Computed values

Formula, Space group, System, measured, Theory, Remark, V/N [Å3/atom]
catamarcaite (Cu₆GeWS₈), -, -, volume 18.98 Å³/atom (diffraction), DFT (r2SCAN), -, 18.9
Zr₂SrBaO₆, "Amm2, No. 38", biaxially strained by -1% in the (100) plane, -, rigid-ion Morse (force field), doubtful, 14.3
Cd₂CuNaF₈, "Cmmm, No. 65", -, -, DFT (r2SCAN), -, 13.7
Hf₃Ca₄O₁₀, "I4/mmm, No. 139", -, -, hybrid DFT (HSE06), -, 13.7
ZnRuSr₂N, "P4/mmm, No. 123", -, -, DFT (r2SCAN), -, 22.0
Al₄Ga₃InLa₂, "Amm2, No. 38", -, -, DFT (r2SCAN), -, 21.3
KTlO, C2/m, +1.6% uniaxial strain along [100], unstrained KTlO (C2/m): volume 23.41 Å³/atom (diffraction), hybrid DFT (HSE06), -, 24.2
NiO, R3m, -, NiO (Fm-3m): volume 9.08 Å³/atom (diffraction), rigid-ion Morse (force field), doubtful: it relaxed to a cell whose proportions differ from the given one's by over 8%, 11.9
YAuF6, P4/ncc, -, -, DFT (r2SCAN), -, 13.6
AgZnGaTe3, P1, -, -, DFT (r2SCAN), -, 30.0
ZrHfS₂Se₂, "P2/m, No. 10", -, -, rVV10, -, 24.4
Pt₇Mg, "Fm-3m, No. 225", -, -, r2SCAN+rVV10, -, 15.0